Calculated properties

[r2SCAN+rVV10] Ba1 Bi2 Pd1 (space group Cmmm, no. 65): bulk modulus = 52 GPa
[DFT-r2SCAN] Au1 In1 Pd1 Pt1 (space group Pmmm, no. 47): permittivity at 633 nm (ε1) = -9.0, permittivity at 633 nm (ε2) = 25
[DFT-r2SCAN] Y3Al11 (space group Immm): absorption of a small sphere in water (400 to 700 nm) = 9.9 μm²/μm³, absorption of a small sphere in water (700 to 1350 nm) = 3.5 μm²/μm³
[DFT-r2SCAN] Ga6 Mg1 Sn1 (space group P4/mmm, no. 123): resistivity times mean free path along worst axis = 8.23 ×10⁻¹⁶ Ω m²
[DFT-r2SCAN] Mg3 P2 (space group P42/nmc, no. 137): volume = 21.8 Å³ per atom [measured: Mg3 P2 (Pn-3m): volume = 20.75 Å³/atom (diffraction)]
[DFT-r2SCAN] C15 Laves phase BaRh2: highest mode slope = 6.1 cm-1/GPa, highest mode Gruneisen parameter = 3.52, least Gruneisen parameter of modes from 50 cm-1 = -1.0, bulk modulus = 105 GPa
[DFT-r2SCAN] Ba1 O3 Ti1 (space group C2/c, no. 15): volume = 17.8 Å³ per atom [measured: Ba1 O3 Ti1 (R3m): volume = 12.83 Å³/atom (diffraction)]
[DFT-r2SCAN] α-V2O5 (space group Pmmn, no. 59), +1.5% shear strain between [010] and [001]: energy relative to the unstrained cell = 0.353 meV/atom, shear stress = 0.599 GPa
[DFT-r2SCAN] Gd1 O9 Ta3 (space group C2/m, no. 12), Gd/Ta site exchange, charge: 0: energy to exchange two nearby atoms = 3.45 eV
[r2SCAN+rVV10] Br5 Ca1 Cd1 Rb1 (space group C2/c, no. 15): formation energy = -1.73 eV per atom
[r2SCAN with HSE06 band edges] K1 Nb1 S2 (space group P63/mmc, no. 194), niobium vacancy defect (VNb) (remark: further charges may be stable): zero phonon line (hole capture at charge -2) = 0.91 eV, relaxation energy (hole capture at charge -2) = 0.08 eV, emission peak if radiative (hole capture at charge -2) = 0.84 eV, emission width at 300 K (hole capture at charge -2) = 0.15 eV
[DFT-PBEsol] Al1 Cd1 Ir4 Si2 Sr4 (space group I4mm, no. 107): bulk modulus = 49 GPa
[DFT-PBEsol] Fe2MnPt2Ni (space group P4mm) (remark: not the ground state): formation energy = -0.11 eV per atom
[r2SCAN+rVV10] C10H16ClN3O3 (space group P-1, no. 2): energy above hull = 255 meV/atom, cohesive energy = 4.46 eV/atom, density = 1.49 g/cm³
[DFT-r2SCAN] Ag3 Ba4 Ir1 (space group Pm, no. 6): volume = 33.5 Å³ per atom
[DFT-r2SCAN] Cu2AsS4 (space group I-42m): permittivity at 633 nm (ε1) = 5.5, permittivity at 633 nm (ε2) = 5.8
[DFT-r2SCAN] Ga2 Si1 Y1 (space group P4/mmm, no. 123): formation energy = -0.41 eV per atom
[DFT-r2SCAN] La1 Mg3 Rh1 (space group P21/m, no. 11), (010) slab, terminated by a half-occupied layer of Mg over LaMgRh: work function = 3.31 eV
[DFT-r2SCAN] RuIrO3 (space group Pm): net magnetic moment = 0.01 μB per atom
[DFT-r2SCAN] Ba1 Eu1 Ga4 O8 (space group Imm2, no. 44): net magnetic moment = 0.49 μB per atom
[DFT-r2SCAN] GdHS (space group P-6m2): shear modulus = 70 GPa, Young's modulus = 169 GPa
[optB88-vdW] TiPtS2Se2 (space group P3m1): volume = 21.1 Å³ per atom
[r2SCAN+rVV10] RbMnPuS3 (space group Cmcm): net magnetic moment = 0.00 μB per atom
[MACE-MPA-0 (machine-learned potential)] Ag2 Cr2 Se6 Ti1 (space group P-31m, no. 162): formation energy = -0.53 eV per atom